Within hybrid DFT (HSE06), an oxygen vacancy defect paired with an aluminum-on-lanthanum substitution in hexagonal lanthanum oxide (#164) (remark: a level of v_O(-1) may be missing) is found to have a binding energy E_b ((Al_La–Vac_O)[-2] from Al_La[-1] + Vac_O[-1], isolated defects minus complex) of 0.28 eV.
K2LiTe2 (#12) was studied in r2SCAN + SOC, where its bandgap (r2SCAN, SOC included) equals 1.43 eV.
A gallium-on-germanium substitution in Ca3Ru4Ge4 (#217) (1 out of 12) was studied in DFT (r2SCAN), where its substitution energy equals 0.5 eV.
A nitrogen-on-oxygen substitution in magnesium metaphosphate (MgP2O6) (#15) (at (0.08, 0.11, 0.15), Wyckoff 8f, defect E_form minimized over allowed chemical potentials) was studied in r2SCAN with HSE06 band edges (remark: further charges may be stable), where its charge-state 0 formation energy (E_F at the VB maximum) equals 2.34 eV and its charge-state -1 formation energy (E_F at the VB maximum) equals 4.83 eV.
ZrNiAl (P-62m) was studied in DFT (r2SCAN), where its C11 equals 248 GPa, its C12 equals 74.3 GPa, its C13 equals 123 GPa, its C33 equals 196 GPa and its C44 equals 104 GPa.
Within mBJ, PbVO3Cl (#62) (after r2SCAN+rVV10 structural relaxation) is found to have a calculated direct gap E_g^dir of 2.69 eV. In experiments on it, the band gap is 2.25 eV (powder, diffuse reflectance).
Within r2SCAN+rVV10 with HSE06 band edges, a fluorine-on-tellurium substitution in Ag2HgSnTe3S (#8) (2a (0.64, 0, 0.19), allowed μ_i giving the lowest defect ΔH_f) is found to have a charge-state +1 formation energy (E_F at the VB maximum) of 0.92 eV, a charge-state 0 formation energy (E_F at the VB maximum) of 1.47 eV and a charge-state -1 formation energy (E_F at the VB maximum) of 2.25 eV.
half-Heusler hafnium nickel tin was studied in vdW-DF3-opt2, where its calculated direct gap E_g^dir equals 1.08 eV.
Within DFT (r2SCAN), ErAgGe (#189) is found to have a mean atomic volume of 20 Å³/atom. When it is measured, the volume is 20.03 Å³/atom (diffraction).
A bromine-on-sulfur substitution in pyrite-type ruthenium disulfide (#205) was studied in r2SCAN with HSE06 band edges (remark: further charges may be stable), where its number of unpaired electrons per defect of charge +1 equals 0.00 and its number of unpaired electrons per defect of charge 0 equals 1.
Hf2NbIn (P4/mmm) was studied in DFT (r2SCAN), where its K_0 equals 115 GPa.
Within r2SCAN with HSE06 band edges, a beryllium-on-boron substitution in CsTaB2O6 (#31) (remark: further charges may be stable) is found to have a (0/-1) thermodynamic transition level above the valence band edge of 1.42 eV and a (0/-1) thermodynamic transition level below the conduction band edge of 3.52 eV.
ordered Sc0.5In0.5N (#31) was studied in DFT (LDA), where its calculated electronic band gap equals 1.5 eV.
Ca5Pt2In (#140) was studied in DFT (r2SCAN), where its plasma energy ħω_p equals 1.92 eV, its rms Fermi velocity ⟨v_F²⟩^(1/2) equals 4.04 ×10⁵ m/s, its interconnect figure of merit ρλ equals 58.3 ×10⁻¹⁶ Ω m², its plasma frequency along the direction where it is lowest equals 1.88 eV, its maximum plasma energy ħω_p equals 1.94 eV and its figure of merit ρλ along the optimal transport axis equals 56.7 ×10⁻¹⁶ Ω m².
Within DFT (r2SCAN), MgCrO4·5H2O (P-1) is found to have an electronic band gap at the r2SCAN level without SOC of 3.35 eV.
Within DFT (r2SCAN), Ru3Rh (Pmmn) is found to have a 400–700 nm absorption cross section per volume of a sphere in water in the small-particle limit of 5.5 μm²/μm³ and a 700–1350 nm absorption cross section per volume of a sphere in water in the small-particle limit of 2.6 μm²/μm³.
Within r2SCAN+rVV10, glassy Ta24.6Zr4.7O70.8 (remark: a learned potential made the glass; this method failed its lab check; its conductivities tend to be low) is found to have an Allen–Feldman κ at 600 K of 0.844 W m-1 K-1.
beryllium fluoride (BeF2) (#140) was studied in r2SCAN+rVV10, where its mean atomic volume equals 11 Å³/atom. Measurements on BeF2 (P6222) find a volume of 12.43 Å³/atom (diffraction).
FePdPt (Cmmm) was studied in DFT (r2SCAN), where its mean atomic volume equals 14 Å³/atom.
Within r2SCAN + SOC, SrSnS2 (#8) (remark: The undoped crystal's own electrons and holes change the coefficient by 10 μV/K or more up to 10¹⁸ per cm³ at 900 K, and the second set's often at heavier doping and lower temperature too. Those values hang on the gap, and on giving electrons and holes the same relaxation time. r2SCAN usually makes a gap too narrow. HSE06 gives these bands a gap of 0.82 eV) is found to have a Seebeck coefficient S (undoped, DOS scattering, 300 K) of 251 μV K⁻¹, a Seebeck coefficient S (undoped, DOS scattering, 600 K) of 120 μV K⁻¹ and a Seebeck coefficient S (undoped, DOS scattering, 900 K) of 54 μV K⁻¹.
Within DFT (r2SCAN), Co2Rh3 (#164) is found to have a density of 11.00 g/cm3, a ΔE vs. competing phases of 61 meV per atom, a cohesive energy of 5.11 eV per atom and a DOS(E_F) of 0.91 per eV per atom.
Within r2SCAN+rVV10, Al2SeSBr2 (#8) is found to have an electron occupation of the 3p subshell per aluminum atom of 1.6, an electron occupation of the 4p subshell per selenium atom of 4.5, a band center ε_4p − E_VBM of occupied Se states of -1.92 eV, an electron occupation of the 3p subshell per sulfur atom of 4.7, a band center ε_3p − E_VBM of occupied S states of -2.46 eV and an electron occupation of the 4p subshell per bromine atom of 5.4.
Rb4CaZn3F12 (Im-3m) was studied in r2SCAN shifted to the HSE06 gap, where its absorption threshold for vertical transitions at α = 10 μm⁻¹ equals 8.66 eV, its direct absorption coefficient at 589 nm equals 0.00 per μm and its ideal solar cell efficiency for a 0.5 μm thick absorber with direct absorption only equals 0.0 %.
Within r2SCAN+rVV10, Ba6Sn7S20 (#15) is found to have an electron effective mass along [001] of 0.52 m₀, an electron effective mass along the b axis of 1.3 m₀ and a m_e* (⊥ bc) of 7.4 m₀.